Simulation summary

* thionyl fluoride (P1, triclinic): HSE06+D3(BJ) (remark: without LO-TO splitting) highest Γ-point phonon frequency 1335 cm⁻¹
* TaRuNiAl (P4mm): MACE-MPA-0 (machine-learned potential) (remark: doubtful: it relaxed to a cell whose proportions differ from the given one's by over 8%; without LO-TO splitting) highest Γ-point phonon frequency 332 cm⁻¹
* BeHg4Se5 (I-4), +2% biaxial strain in the (001) plane: PET-OMAD-S (machine-learned potential) (remark: without LO-TO splitting) highest Γ-point phonon frequency 435 cm⁻¹
* InGa2Al2As5 (R3m, rhombohedral): DFT (PBEsol) (remark: without LO-TO splitting) highest Γ-point phonon frequency 369 cm⁻¹
* InGa5P5Sb (P3m1), +2.4% biaxial strain in the (0001) plane, other dimensions held: SevenNet-0 (machine-learned potential) (remark: without LO-TO splitting) highest Γ-point phonon frequency 326 cm⁻¹
* Fe2P-type Pt2Ge: DFT (r2SCAN) (remark: has imaginary modes; without LO-TO splitting) highest Γ-point phonon frequency 253 cm⁻¹
* potassium ozonide (I4/mcm, tetragonal): DFT (r2SCAN) (remark: without LO-TO splitting) highest Γ-point phonon frequency 1084 cm⁻¹
* C9H6FeO8 (P-1, triclinic), at 0.5 GPa: PET-MAD-S 1.6+D3(BJ) (machine-learned potential) (remark: without LO-TO splitting) highest Γ-point phonon frequency 3178 cm⁻¹
* GaAl4N2P3 (I-4m2, tetragonal): DFT (r2SCAN) (remark: without LO-TO splitting) highest Γ-point phonon frequency 615 cm⁻¹
* BiMnSbO6 (P-31c, trigonal): r2SCAN+U (remark: without LO-TO splitting) highest Γ-point phonon frequency 690 cm⁻¹
* cadmium diphosphide (Pna21, orthorhombic), +2.4% biaxial strain in the (001) plane: hybrid DFT (HSE06) (remark: without LO-TO splitting) highest Γ-point phonon frequency 468 cm⁻¹ [experiment: unstrained CdP2 (P43212): highest zone-centre phonon = 465.7 cm⁻¹ (single crystal, infrared reflectance)]
* Pt3Au6ZnHg2 (Cmm2, orthorhombic): PET-OMat-S (machine-learned potential) (remark: without LO-TO splitting) highest Γ-point phonon frequency 154 cm⁻¹
* Ca2Mo3O8 (P63mc, hexagonal): r2SCAN+U (remark: without LO-TO splitting) highest Γ-point phonon frequency 661 cm⁻¹
* ScBiO4 (C2/c, monoclinic): PET-OMat-S (machine-learned potential) (remark: without LO-TO splitting) highest Γ-point phonon frequency 600 cm⁻¹
* VCo2Pb (Fm-3m): HSE12s (remark: doubtful; without LO-TO splitting) highest Γ-point phonon frequency 197 cm⁻¹
* B2 TiCo (Pm-3m), +6.75% shear strain between [001] and [110]: MEAM (force field) (remark: without LO-TO splitting) highest Γ-point phonon frequency 339 cm⁻¹